Calculated properties

We ran r2SCAN+rVV10 on recoil-free γ-ray resonance absorption by antimony-121 in Sb₂TeSe₂ in R3m and found that its ⟨δ⟩ relative to InSb is -6.86 mm/s.
We ran r2SCAN + SOC on VN (vanadium mononitride) in I4₁md (remark: The undoped crystal's own electrons and holes change the coefficient by 10 μV/K or more up to 10¹⁹ per cm³ at 300 K, up to 10²⁰ at 600 K and up to 10²⁰ at 900 K, and the second set's often at heavier doping and lower temperature too. Those values hang on the gap, and on giving electrons and holes the same relaxation time. r2SCAN usually makes a gap too narrow. HSE06 gives these bands a gap of 0.34 eV) and found that its electrical conductivity per relaxation time σ/τ of the undoped material at 300 K is 0.89 ×10¹⁸ per Ω m s, its electrical conductivity per relaxation time σ/τ of the undoped material at 600 K is 5.2 ×10¹⁸ per Ω m s and its electrical conductivity per relaxation time σ/τ of the undoped material at 900 K is 12 ×10¹⁸ per Ω m s.
When HgZn₈ intermetallic in I4/mmm is calculated with GAM, the softest optical mode frequency at q = 0 (negative if unstable) is 76.95 cm⁻¹.
When HfPt₉In₂ intermetallic in P4/mmm is calculated with r2SCAN, the mean ε2 over 800–2500 nm (interband only, no Drude term) is 30.
When MgZr₂Ag intermetallic in P4mm is calculated with r2SCAN, the electron occupation of the 4d subshell per zirconium atom is 3.1, the normalized first moment of the occupied Zr 4d projected density of states about E_F is -1.54 eV, the electron occupation of the 4d subshell per silver atom is 9.8 and the normalized first moment of the occupied Ag 4d projected density of states about E_F is -5.38 eV.
When nickel platinum boride (NiPt₃B₂) in C2/m is calculated with r2SCAN, the DOS(E_F) is 0.28 per eV per atom.
When Hf₃Ru₂Pd intermetallic in P4/mmm is calculated with HISS, the calculated energy band gap is 0.00 eV.
When a monoclinic molybdenum dioxide (010)/MgO₂H₂(0001) stack is calculated with r2SCAN+rVV10 (remark: this method failed a lab check: work of separation), the work of separation per unit area is 0.27 J/m2.
When sodium yttrium scandium oxide (Na₂YScO₄) in P2/m is calculated with r2SCAN, the electron effective mass m_n* (density of states) is 1.3 m₀, the N_C (300 K) is 3.7e+19 per cm³, the spacing of the two lowest CBs is 0.24 eV, the hole effective mass m_h* is 2.5 m₀, the hole DOS effective mass is 4.3 m₀ and the N_v at 300 K is 2.2e+20 per cm³.
When recoil-free γ-ray resonance absorption by antimony-121 in neodymium nickel antimonide (NdNi₂Sb₂) in I4/mmm is calculated with r2SCAN, the Sb Mössbauer isomer shift with respect to InSb is 1.79 mm/s, the Sb Mössbauer quadrupole coupling constant e²qQ is -9.08 mm/s, the principal component of the electric field gradient at the antimony site is 20.7 ×10²¹ V/m² and the (V_xx − V_yy)/V_zz at the Sb site is 0.00.
When K₂Eu(CO₃)₂ in R3̄m is calculated with HSE06, the calculated minimum direct band gap is 2.47 eV.
We ran r2SCAN on a (023)-oriented surface of La₂W₃O₁₂ (lanthanum(III) tungstate) in C2/c and found that its surface energy γ is 0.62 J/m2.
When tungsten oxide (W₃O₇) in P3 is calculated with r2SCAN, the net spin moment is 0.06 μ_B/atom.
We ran r2SCAN+U shifted to the HSE06 gap on rubidium nickel fluoride (Rb₃NiF₇) in P4/mbm and found that its n(0) is 1.59, its ε_∞ is 2.53, its refractive index at a wavelength of 589 nm is 1.62, its zero-frequency electronic birefringence Δn(0) is 0.002, its birefringence value (Δn) at λ = 589 nm is 0.004 and its V_d is 21.
In the lab, CsNdNb2O7 (Pmc21) shows a static permittivity of 55 (n=2 Dion-Jacobson layered perovskite, polar orthorhombic P21am, ceramic, 300 K, impedance spectroscopy). We ran r2SCAN on polar Dion–Jacobson phase CsNdNb₂O₇ and found that its ε_s is 23.1.
We ran r2SCAN on Th4Cr2Co2Si6CSe2 in I4/mmm and found that its calculated energy band gap is 0.00 eV.
We ran r2SCAN+rVV10 on Im-3m Fe(110) on P4/mmm CoPt(101) and found that its work of separation per unit area is 5.11 J/m2, its shortest film–substrate distance is 2.43 Å and its ΔΦ (Fe relative to CoPt) is 0.000924 eV.
When CoPt₈ intermetallic in I4/mmm is calculated with PBEsol, the plasma frequency of the majority-spin carriers is 4.9 eV, the majority-spin density of states at the Fermi level is 0.53 per eV per atom, the EPC constant λ (majority spin) is 0.30, the λ_tr (majority spin) is 0.30, the ħω_p (minority spin) is 4.2 eV and the N(E_F) for minority spin is 1.02 per eV per atom.
When a random solid solution of AgInₓSc₁₋ₓO₂ (x = 0.5) in R3̄m is calculated with HSE06, the calculated band-gap energy (incl. SOC) is 2.59 eV, the smallest direct gap among the calculated k-points is 4.56 eV and the calculated bowing parameter b of the energy gap is 0.19 eV.
We ran r2SCAN, with independent particles on NbTe₂ (niobium(IV) telluride) in P6₃mc (gap: HSE06, wavelength: 365, period: 100, width: 30, height: 300) and found that its refractive index n of the film at 365 nm is 3.96 and its film extinction coefficient at 365 nm is 2.06.
When niobium telluride (Nb₅Te) in Cmmm is calculated with r2SCAN, the imaginary part of the dielectric constant due to interband transitions at 3 eV is 20 and the imaginary part of the dielectric constant due to interband transitions at 5 eV is 13.
We ran r2SCAN on VMnCoPt intermetallic in Pmmm and found that its D(E_F) with spin-orbit interaction is 0.54 per eV per atom and its spin-orbit-corrected cohesive energy E_coh is 4.82 eV/atom.
We ran r2SCAN and r2SCAN+rVV10 on LiTcO₄·3H₂O in P6₃mc (remark: signs depend on the cell's orientation) and found that its Pockels coefficient r13 is -0.82 pm/V, its Pockels coefficient r33 is 0.39 pm/V and its Pockels coefficient r51 is -0.29 pm/V.
We ran N12 on rhodium scandium bromide (RhScBr₆) in C2 (remark: doubtful) and found that its electron effective mass is 2.95 m₀.